Calculated properties

Crystal & Space group & Functional & Theoretical energy gap [eV] & experimental value \\
\hline
Sr$_{23}$CePoTe$_{7}$O$_{48}$ & P$\bar{1}$, No. 2 & r2SCANh & 1.72 & - \\
monoclinic NaSbS2 & C2/c & GGA-PBE & 0.92 & band gap 1.73 eV (monoclinic, powder, 300 K, UV-Vis diffuse reflectance) \\
Ir3Rh & Pm-3m & SCAN & 0.00 & - \\
PaNH$_{2}$ & Pmmn, No. 59 & HSE06 & 0.83 & - \\